C5Br8F4N2O [C2/c, No. 15] by LDA → hole mass (harmonic mean over directions) 2.470 m_e
Er5(BO3)2F9 [C2/c, No. 15] by r2SCAN (remark: 4f levels left out) → energy above hull 15 meV/atom, density 7.69 g/cm³
FeNi2Zn [Cmmm, No. 65] by r2SCAN → plasma frequency 6.05 eV, rms Fermi velocity 6.00 ×10⁵ m/s, resistivity times mean free path 9.96 ×10⁻¹⁶ Ω m², lowest plasma frequency 5.71 eV, highest plasma frequency 6.58 eV, resistivity times mean free path along best axis 8.32 ×10⁻¹⁶ Ω m²
RhPSe [P2_13, No. 198] by r2SCAN shifted to the HSE06 gap → direct absorption at 589 nm 0.00 per μm, efficiency of an ideal solar cell 0.5 μm thick by direct absorption 17.2 %
Y5Ge0.75Ga2.25 [P6_3/mcm, No. 193], substitutionally disordered alloy by r2SCAN → mixing energy -13.6 meV/atom, interaction parameter -0.194 eV per shared site, net spin moment 0.03 μB/atom, density 5.23 g/cm³, volume above Vegard's law -0.5 %
YCuSnSe3 [P2_1/m, No. 11] by r2SCAN → bulk over shear modulus 1.94, longitudinal sound speed 3.35 km/s, transverse sound speed 1.85 km/s, mean sound speed 2.06 km/s, Debye temperature 211 K, minimum lattice thermal conductivity 0.46 W/(m K)
spinel CoRh2O4 by HSE06 → sizes of the largest moments within atomic spheres (Co) 2.52 μB; vs measured: ordered moment 3.11 μB (cubic spinel, for Co, 4 K, neutron powder diffraction)
Y6PtI10 [P-1, No. 2] by r2SCAN+rVV10 → hole mass (at 15° from b) 0.83 m_e, hole mass (at 24° from the normal to the bc plane) 2.0 m_e, hole mass (at 6° from the normal to the ab plane) 8.8 m_e
Zr6FeGe2 [P-62m, No. 189] by r2SCAN → log moment slope with log volume 4.42, hydrostatic bulk modulus 106 GPa
Ca3Pd4Al4 [I-43m, No. 217] by r2SCAN → mean Bader basin volume (Ca) 15.3 Å³, mean Bader basin volume (Pd) 35.9 Å³, mean Bader basin volume (Al) 10.0 Å³
LiCa2TcN4 [Pmn21] by r2SCAN → nearest neighbours (Tc–N) 1.77 Å, nearest neighbours (Li–N) 1.95 Å, nearest neighbours (Ca–N) 2.27 Å
NaLuO2 [P6_3/mmc, No. 194], at 2 GPa by PBEsol → volume 13 Å³/atom
RbLi2(IO3)3 [P2_1/c, No. 14] by r2SCAN → mean Bader charge (Rb) 0.89 e, mean Bader charge (Li) 0.90 e, mean Bader charge (I) 2.68 e, mean Bader charge (O) -1.19 e
YC2 on top of β-Ga2O3 (100) by r2SCAN → interface energy -1.43 J/m²
Na4OBr2 [I4/mmm, No. 139], electron carriers by HSE06 with spin–orbit coupling → Seebeck coefficient at 600 K (doping 1e+18 per cm³) -444 μV/K, Seebeck coefficient at 600 K (doping 1e+19 per cm³) -250 μV/K, Seebeck coefficient at 600 K (doping 1e+20 per cm³) -91 μV/K
Li3CmS3 [R-3, No. 148] by r2SCAN → mean Bader charge (Li) 0.88 e, mean Bader charge (Cm) 1.85 e, mean Bader charge (S) -1.50 e
Mg6Pd5In [Immm, No. 71] by r2SCAN → states at the Fermi level 0.33 per eV per atom
AlHI [P-1, No. 2] by r2SCAN+rVV10 → hole mass (at 19° from the normal to the ac plane) 0.42 m_e, hole mass (at 11° from a) 0.96 m_e, hole mass (at 19° from c) 2.5 m_e
amorphous LaAlO3, Si on O's site by HSE06 (remark: this method missed its lab check; a learned potential made the glass; only 3 of 6 sites gave a value) → standard deviation over sites of the vertical level above valence band (charge +2 to +1) 0.26 eV, standard deviation over sites of the vertical level above valence band (charge +1 to 0) 0.12 eV
Hf2V3Ir [R-3m, No. 166] by r2SCAN → shear modulus 86.1 GPa, Young's modulus 226 GPa, Poisson ratio 0.31, density 12 g/cm³, hydrostatic bulk modulus 197 GPa, universal anisotropy index 0.18
GeO2N [Pm, No. 6] by r2SCAN+rVV10 → electron mass (along b) 0.36 m_e, electron mass (along a) 0.76 m_e
a-Ta2O5, In dopant on a Ta site (In_Ta), site average by r2SCAN (remark: the same calculation in HSE06 failed its lab check; a learned potential made the glass) → transition level above valence band (0/-1) 1.44 eV, transition level above valence band (-1/-2) 0.71 eV, transition level above valence band (-2/-3) 3.91 eV, transition level above valence band (-3/-4) 3.23 eV, transition level above valence band (0/-2) 1.07 eV, transition level above valence band (-2/-4) 3.57 eV
Li3DyBi2S6 [C2/m] by r2SCAN → distance to the next valence band 0.71 eV
Lu2CoAl3 [P63/mmc] by r2SCAN → largest spin moment within a sphere 1.11 μB, best other order less best altermagnet -31 meV per magnetic atom